Computed values

| Formula | Space group | Functional | Remark | net magnetization [μB per atom] | expt. |
|---|---|---|---|---|---|
| Tl2Ag2PuTe4 | C2/m | r2SCAN+rVV10 | - | 0.00 | - |
| V3Rh2 | I4/mmm | DFT (r2SCAN) | - | 0.00 | - |
| Cs3BaNi2F9 | P-3m1, #164 | r2SCAN+U | - | 0.00 | - |
| AcScHfO5 | Fdd2, #43 | DFT (r2SCAN) | - | 0.00 | - |
| Sc5SbTe5 | Cm, #8 | DFT (r2SCAN) | - | 0.00 | - |
| HfMoC2 | R3m, #160 | DFT (r2SCAN) | - | 0.00 | - |
| MnGaGe | P4/nmm, #129 | DFT (r2SCAN) | - | 0.00 | saturation moment per atom = 0.5533 μB (4.2 K, saturation magnetization) |
| NiCu5 | P-3m1, #164 | DFT-LDA | - | 0.02 | - |
| MnCo3P4 | Pm | DFT (r2SCAN) | - | 0.07 | - |
| FeRuIr6 | P4/mmm, #123 | DFT (r2SCAN) | - | 0.00 | - |
| Cu4TiS4 | I-42m, #121 | r2SCANh | - | 0.00 | - |
| tau-MnAl | P4/mmm | rSCAN | - | 1.32 | - |
| CsC8Bi3 | P21/m, #11 | r2SCAN+rVV10 | - | 0.00 | - |
| Sc10Zr5Ru10Ag9Si | I4, #79 | DFT (r2SCAN) | - | 0.00 | - |
| ordered GaAs0.5P0.5 | Pmc21, #26 | r2SCAN+rVV10 | - | 0.00 | - |
| AlTiSe3 | Pm, #6 | r2SCAN+rVV10 | the magnetic order is undecided | 0.20 | - |